First-principles data

compound  symmetry  system  experimental value  functional  result
NaCuSe  P4/nmm  element: Cu  -  PBEsol, harmonic  upper bound over lower bound of the lowest phononic bandgap from DFT-PBEsol (taken as 1 without a gap) 1; zero-point vibrational energy calculated with PBEsol 23.7 meV per atom; vibrational contribution to the entropy at T = 298 K from DFT-PBEsol 120.6 J/(mol K); harmonic lattice specific heat at 298 K computed with the PBEsol functional 72.3 J/(mol K); average Cu vibrational frequency (PBEsol) 91 cm^-1; one-dimensional root mean square displacement of copper atoms at 298 K (PBEsol) 0.161 angstrom
diamond cubic silicon (Si)  Fd-3m  -  linear thermal expansion coefficient 2.6 10⁻⁶/K (diamond structure, 298 K), Grüneisen parameter 0.44 (single crystal, 300 K), heat capacity 20 J/(mol K) (300 K), standard entropy 18.8 J/(mol K) (298.15 K, evaluated compilation)  PBEsol  mean linear expansion coefficient α at 300 K 2.281 ×10⁻⁶ K⁻¹; Grüneisen parameter at 300 K 0.389; isobaric heat capacity at 300 K 19.97 J/(mol K); standard entropy at 298.15 K 19.64 J/(mol K)